Crystal; Space group; System; Method; Remark; Result; measured
CaTi2SnO6; Amm2; -; DFT-r2SCAN; -; "mean phonon frequency (Ca) 197 cm-1; mean phonon frequency (Ti) 342 cm-1; mean phonon frequency (Sn) 131 cm-1; mean phonon frequency (O) 410 cm-1"; -
rhombohedral Zr3Ag2Al7; R-3m; -; DFT-r2SCAN; -; "unscreened plasma energy of free electrons 2.96 eV; least unscreened plasma energy over polarisations 2.70 eV; lowest plasmon 15.48 eV; sunlight absorbed by an opaque piece 43 %; daylight through a 10 nm film 19 %; width of hyperbolic range 0.00 eV"; -
Fr2NaSbF6; Fm-3m; -; r²SCAN shifted to the HSE06 gap; -; "refractive index at long wavelengths 1.66; electronic permittivity 2.76; refractive index at 589 nm 1.69; Abbe number 37; onset of direct absorption at 1 per μm 5.65 eV; calculated onset above band gap 0.18 eV"; -
tetragonal TaW3; P4/nmm; -; DFT-r2SCAN; -; calculated band gap 0.0 eV; -
tetragonal SrIrGe3; I4mm; -; DFT-r2SCAN; -; calculated band gap 0.0 eV; -
orthorhombic La3LuSe6; Pnnm; r2SCAN+rVV10 optimized structure; G0W0 from PBE; -; calculated band gap 1.3 eV; band gap 1.26 eV (powder, diffuse reflectance)
monoclinic Cd2Ge2As3P; C2; -; DFT-HSE06; -; "calculated least direct gap 0.73 eV; density 5.29 g/cm³; energy above competing phases 3 meV/atom"; -
AlGaAs2(100) [zincblende (110)] on a CrN(100) substrate; -; -; r²SCAN+rVV10; -; "work of separation 1.05 J/m²; shortest distance across 1.95 Å; interface dipole 1.11 eV"; -
tetragonal Li2GeMoN4; I-4; -; DFT-r2SCAN; -; "hole mass (in the ab plane) 2.8 m_e; hole mass (along c) 1.6 m_e"; -
orthorhombic Sb2Se3; Pnma; Sb on Se's site, site 4c at 0.37 0.25 0.55; r²SCAN+rVV10 with HSE06 band edges; -; emission width at 300 K (electron capture at charge 0) 0.31 eV; -
triclinic C5H4Br13Cu5N; P-1; -; r²SCAN+rVV10; -; "electrons per atom (filled shells, C 2p) 2.5; band centre from the valence band top (filled shells, C 2p) -6.05 eV; electrons per atom (filled shells, Br 4p) 5.4; band centre from the valence band top (filled shells, Br 4p) -2.54 eV"; -
MnVCl4; Imma; -; DFT-HSE06; -; calculated least direct gap 3.88 eV; -
orthorhombic Cd2SiAs4; Pnma; -; r²SCAN shifted to the HSE06 gap; -; "calculated onset above band gap 0.40 eV; onset of direct absorption at 10 per μm 1.92 eV; direct absorption at 589 nm 14 per μm; efficiency of an ideal solar cell 0.5 μm thick by direct absorption 18.3 %"; -
P2/c InNbO4(010) on Fm-3m HfO2(110); -; -; r²SCAN+rVV10; -; "work of separation 1.81 J/m²; shortest distance across 2.04 Å; interface dipole 0.55 eV"; -
amorphous Al61B39 oxide; -; -; r²SCAN+rVV10; a learned potential made the glass; "density 2.674 g/cm³; Young's modulus 102 GPa; mean coordination of the cations 4.01; mean bond length 1.680 Å; formation energy -2.93 eV/atom"; -
Y4NBr3Cl2; C2/m; -; r²SCAN+rVV10; -; "field gradient Vzz (N) -1.34 ×10²¹ V/m²; field gradient's asymmetry (N) 0.63; quadrupole coupling size (N) 0.662 MHz; highest NQR line (N) 0.601 MHz; field gradient Vzz (Cl) -1.69 ×10²¹ V/m²; field gradient's asymmetry (Cl) 0.84"; -